When Sc₄Rh₂PtSn (#166) is calculated with r2SCAN, the energy above the hull (EAH) is 100 meV atom⁻¹, the atomisation energy per atom is 5.45 eV atom⁻¹, the DOS at the Fermi level is 0.40 per eV per atom, the bare electronic specific heat coefficient γ is 7.60 mJ/(mol K²), the density is 7.93 g/cm³ and the formation energy E_f calculated with spin–orbit coupling (SOC) is -0.953 eV atom⁻¹. When L12 PtNi₃ (#221) (+2.4% shear strain between [110] and [001]) is calculated with PBEsol+DMFT, the electronic specific heat coefficient C_el/T is 40.88 mJ/(mol K²). We ran r2SCAN on Mn₂FeGe₃ (#65) and found that its energy above the hull (EAH) is 54 meV atom⁻¹, its atomisation energy per atom is 3.87 eV atom⁻¹, its DOS at the Fermi level is 0.38 per eV per atom, its bare electronic specific heat coefficient γ is 5.34 mJ/(mol K²) and its density is 7.15 g/cm³. We ran PBEsol+DMFT on a (010)-oriented RhNiCu₂ surface (#12) (3.8 Å film) and found that its electronic specific heat coefficient C_el/T is 27.232 mJ/(mol K²). We ran PBEsol+DMFT on A15 Nb₃Au and found that its electronic specific heat coefficient C_el/T is 20.500 mJ/(mol K²). Measurements on it find a Sommerfeld coefficient of 22.84 mJ/(mol K²) (A15). When a (100)-oriented MgCoGe surface (#129) (5.8 Å film) is calculated with PBEsol+DMFT, the electronic specific heat coefficient C_el/T is 8.472 mJ/(mol K²). When Ag6SnBi (P-6m2) is calculated with r2SCAN, the energy above the hull (EAH) is 57 meV atom⁻¹, the atomisation energy per atom is 2.79 eV atom⁻¹, the DOS at the Fermi level is 0.31 per eV per atom, the bare electronic specific heat coefficient γ is 5.84 mJ/(mol K²), the density is 10.26 g/cm³ and the formation energy E_f calculated with spin–orbit coupling (SOC) is 0.069 eV atom⁻¹. When Nb₃Te₄Se₂ (#156) is calculated with r2SCAN+rVV10, the energy above the hull (EAH) is 42 meV atom⁻¹, the atomisation energy per atom is 4.64 eV atom⁻¹, the DOS at the Fermi level is 0.40 per eV per atom, the bare electronic specific heat coefficient γ is 8.46 mJ/(mol K²), the density is 6.55 g/cm³ and the formation energy E_f calculated with spin–orbit coupling (SOC) is -0.663 eV atom⁻¹. When Pd₇S₄ (#18) is calculated with r2SCAN, the energy above the hull (EAH) is 27 meV atom⁻¹, the atomisation energy per atom is 4.02 eV atom⁻¹, the DOS at the Fermi level is 0.42 per eV per atom, the bare electronic specific heat coefficient γ is 10.9 mJ/(mol K²) and the density is 8.17 g/cm³. When Ca₆MgNi (#166) is calculated with r2SCAN, the energy above the hull (EAH) is 106 meV atom⁻¹, the atomisation energy per atom is 2.31 eV atom⁻¹, the DOS at the Fermi level is 0.64 per eV per atom, the bare electronic specific heat coefficient γ is 12.08 mJ/(mol K²) and the density is 1.83 g/cm³. We ran PBEsol on monoclinic HfO2 (P21/c) and found that its lowest optical phonon frequency at Γ (imaginary shown as negative) is 118.3 cm⁻¹, its α_V/3 (300 K) is 5.440 ppm/°C, its average Grüneisen parameter at 300 K is 1.136, its Cp (300 K) is 56.70 J/(mol K) and its absolute entropy at 298.15 K is 54.93 J/(mol K). When it is measured, the linear thermal expansion coefficient is 6.3 10⁻⁶/K (monoclinic, 298 to 1773 K), the heat capacity is 60.3 J/(mol K) (298.15 K, evaluated compilation) and the standard entropy is 59.4 J/(mol K) (monoclinic, 298 K). When Pd₁₂PtCu₆ (#148) is calculated with r2SCAN, the energy above the hull (EAH) is 19 meV atom⁻¹, the atomisation energy per atom is 4.19 eV atom⁻¹, the DOS at the Fermi level is 1.17 per eV per atom, the bare electronic specific heat coefficient γ is 52.2 mJ/(mol K²), the density is 11.61 g/cm³ and the formation energy E_f calculated with spin–orbit coupling (SOC) is -0.069 eV atom⁻¹. We ran r2SCAN on CuUO₄ (#14) and found that its C_V at 50 K is 22.8 J/(mol K), its C_V at 100 K is 57.0 J/(mol K), its C_V at 200 K is 99.6 J/(mol K), its C_V at 298 K is 120.0 J/(mol K), its C_V at 600 K is 140.4 J/(mol K) and its C_V at 1000 K is 146.4 J/(mol K). We ran r2SCAN on La₇PdPt₄ (#8) and found that its energy above the hull (EAH) is 37 meV atom⁻¹, its atomisation energy per atom is 5.52 eV atom⁻¹, its DOS at the Fermi level is 0.78 per eV per atom, its bare electronic specific heat coefficient γ is 22.1 mJ/(mol K²), its density is 8.66 g/cm³ and its formation energy E_f calculated with spin–orbit coupling (SOC) is -0.967 eV atom⁻¹. We ran r2SCAN on Ce₂CrN₃ (#71) and found that its energy above the hull (EAH) is 0.0 meV atom⁻¹, its atomisation energy per atom is 5.78 eV atom⁻¹, its DOS at the Fermi level is 0.38 per eV per atom, its bare electronic specific heat coefficient γ is 5.34 mJ/(mol K²) and its density is 7.59 g/cm³. We ran PET-MAD, anharmonic (SCPH), at 300 K, on a structure that the potential relaxed and DFT didn't on Ba₆Al₂O₈(O₂) (#87) (temperature: 300) and found that its volume at 300 K from SCPH with a machine-learned potential is 17.74 Å³ per atom and its MLP-based SCPH phonon entropy S_ph at 300 K is 477 J/(mol K).